compound, space group, theory, result, observed
YFeW2O8, P-1, r²SCAN+U and HSE06, electronic permittivity 4.94; ionic permittivity 15.9; refractive index 2.22; birefringence 0.205; reflectance below the gap 0.144; electronic polarisability 19.5 Å³ per formula unit, -
Pr₂O₂S, "P3̄m1, No. 164", r²SCAN, electronic permittivity 4.89; ionic permittivity 8.73; refractive index 2.21; birefringence 0.001; reflectance below the gap 0.142; electronic polarisability 13.0 Å³ per formula unit, -
C₂H₅CdN₃O₅S, "P1̄, No. 2", HSE06, electronic permittivity 2.43; refractive index 1.56; birefringence 0.123; reflectance below the gap 0.048; electronic polarisability 14.4 Å³ per formula unit, -
BaGaON, "Pca2₁, No. 29", r²SCAN, electronic permittivity 4.68; ionic permittivity 21.1; refractive index 2.16; birefringence 0.067; reflectance below the gap 0.135; electronic polarisability 8.51 Å³ per formula unit, -
high-temperature BaSiO₃, -, r²SCAN0, "electronic permittivity 2.68; lowest optical vibration at Γ 42 cm⁻¹; highest vibration at Γ, with the longitudinal shift 1114 cm⁻¹", -
Cs₃PdH₅, "P4/mbm, No. 127", HSE06, electronic permittivity 3.13; refractive index 1.77; birefringence 0.051; reflectance below the gap 0.077; electronic polarisability 20.7 Å³ per formula unit, -
MnCN₂, "R3̄m, No. 166", HSE06, electronic permittivity 4.39; refractive index 2.10; birefringence 0.740; reflectance below the gap 0.125; electronic polarisability 5.77 Å³ per formula unit, -
Ca4Ta2O9, P21/c, r²SCAN, electronic permittivity 4.00; ionic permittivity 23.3; refractive index 2.00; birefringence 0.041; reflectance below the gap 0.111; electronic polarisability 22.8 Å³ per formula unit, -
CaZn₂(OH)₆·2H₂O, "P2₁/c, No. 14", HSE06, electronic permittivity 2.43; refractive index 1.56; birefringence 0.026; reflectance below the gap 0.047; electronic polarisability 14.9 Å³ per formula unit, -
Ba2YScS5, Cmc21, r²SCAN and r²SCAN+rVV10, electronic permittivity 5.44; ionic permittivity 9.04; refractive index 2.33; birefringence 0.110; reflectance below the gap 0.160; electronic polarisability 33.3 Å³ per formula unit, -
Zr₂FeNiSb₂, "R3m, No. 160", HSE06, electronic permittivity 17.6; refractive index 4.19; birefringence 0.013; reflectance below the gap 0.378; electronic polarisability 22.9 Å³ per formula unit, -
Ba₄Sn₃O₁₀, "Cmce, No. 64", r²SCAN, electronic permittivity 3.77; ionic permittivity 21.0; refractive index 1.94; birefringence 0.057; reflectance below the gap 0.103; electronic polarisability 31.9 Å³ per formula unit, -
zircon-type TaBO₄, -, r²SCAN, electronic permittivity 4.78, -
AgNiO(AsO₄), "P1̄, No. 2", HSE06, electronic permittivity 6.71; refractive index 2.59; birefringence 1.178; reflectance below the gap 0.196; electronic polarisability 15.0 Å³ per formula unit, -
CuInSnSe₄, "I4̄, No. 82", r²SCAN, electronic permittivity 9.21, -
Al9CrO12(BO3)2, P1, r²SCAN+U and HSE06, electronic permittivity 2.65; ionic permittivity 3.72; refractive index 1.63; birefringence 0.038; reflectance below the gap 0.057; electronic polarisability 28.1 Å³ per formula unit, -
PbSnTe₂, "R3m, No. 160", r²SCAN and r²SCAN+rVV10, electronic permittivity 19.9; ionic permittivity 19.4; refractive index 4.46; birefringence 0.381; reflectance below the gap 0.402; electronic polarisability 28.2 Å³ per formula unit, "Pb0.50Sn0.50Te (alloy): electronic permittivity = 35.3 (4.5e+20 carriers per cm³, 77 K, p-type, infrared reflectivity)"
AmOCl, "P4/nmm, No. 129", HSE06, electronic permittivity 4.42; refractive index 2.10; birefringence 0.102; reflectance below the gap 0.126; electronic polarisability 6.96 Å³ per formula unit, -
CsMnF₄, "P4/n, No. 85", HSE06, electronic permittivity 2.43; refractive index 1.56; birefringence 0.010; reflectance below the gap 0.048; electronic polarisability 7.77 Å³ per formula unit, -
Zn₃ScGaO₆, "R3m, No. 160", r²SCAN, electronic permittivity 4.05; ionic permittivity 8.18; refractive index 2.01; birefringence 0.020; reflectance below the gap 0.113; electronic polarisability 15.2 Å³ per formula unit, -
Mg₂Cd₂Te₃Se, "C2, No. 5", r²SCAN and r²SCAN+rVV10, electronic permittivity 5.85; ionic permittivity 2.73; refractive index 2.42; birefringence 0.005; reflectance below the gap 0.172; electronic polarisability 37.9 Å³ per formula unit, -
clinoenstatite (MgSiO3), P21/c, r²SCAN, electronic permittivity 2.73; ionic permittivity 4.18; refractive index 1.65; birefringence 0.010; reflectance below the gap 0.061; electronic polarisability 4.54 Å³ per formula unit, "refractive index = 1.66 (clinoenstatite, at 589 nm), size of the birefringence = 0.009 (clinoenstatite, single crystal, at 589 nm); MgSiO3 (Pbca): electronic permittivity = 2.76 (along a, 60 K, polarised infrared reflectance)"
CaTeO4, Pbcn, HSE06, electronic permittivity 3.13; refractive index 1.77; birefringence 0.137; reflectance below the gap 0.077; electronic polarisability 8.24 Å³ per formula unit, -
AgCoF₃, "P1̄, No. 2", r²SCAN+U and HSE06, electronic permittivity 2.57; ionic permittivity 4.13; refractive index 1.60; birefringence 0.005; reflectance below the gap 0.054; electronic polarisability 5.71 Å³ per formula unit, -